DFT results

Formula; Space group; experiment; Functional; Result
tetragonal intermetallic MnPt; #123; ordered moment 4.3 μB (for Mn, neutron diffraction); LAK; Mn spin magnetic moment m_s 4.15 Bohr magnetons
joegoldsteinite (MnCr2S4); -; ordered moment 4.7 μB (powder, for Mn, 4.2 K, neutron diffraction), ordered moment 3 μB (for Cr, at 4.2 K, by neutron diffraction); vdW-DF3-opt2; "Mn spin magnetic moment m_s 3.77 Bohr magnetons; Cr spin magnetic moment m_s 2.50 Bohr magnetons"